α-Li2O was studied in GGA-PBEsol, where its min. optical phonon freq. at Γ (imag. as negative) equals 450.5 cm-1, its κl,avg (300 K) equals 21.24 W/(m K) and its average lattice thermal conductivity of the isotopically pure crystal at 300 K equals 21.95 W/(m K). Within SCAN, cubic As1 Ca3 Cl3 (space group Pm-3m) is found to have a calculated smallest direct gap of 2.182 eV. Nb2IrPtSn2 (space group R3m) was studied in LDA, where its E_f equals -0.4 eV/atom. Within GGA-PBEsol, monoclinic ordered Hf0.25Zr0.25Ti0.5O2 (space group Cm) (-2% uniaxial deformation along [010]) is found to have a static dielectric constant of 19. Within r²SCAN, rhombohedral Br1 K1 O3 (space group R3m) is found to have a magnetization M of 0.0 μB/atom. Within GGA-PBE, L11 PtCu (space group R-3m) is found to have a density of states within about 0.2 eV of the Fermi energy of 0.424 states/eV per atom, a ⟨vF⟩ of 7.426 10⁵ m/s, a direction-averaged ωp of 6.946 eV, an intraband plasma energy for polarisation parallel to the basal plane of 7.786 eV, a Drude plasma frequency for light polarized along c of 4.850 eV and a mean ρ0 × λ over crystal directions of 8.225 10⁻¹⁶ Ω m². cubic Ag2 S1 (space group Pn-3m) was studied in GGA-PBEsol, where its mean atomic volume equals 25 A^3/atom. Measurements on Ag2 S1 (P21/c) find a volume of 18.93 Å³/atom (diffraction). Within r²SCAN, hexagonal Bi5 K1 Ti3 (space group P6/mmm) is found to have a mean atomic volume of 30 A^3/atom.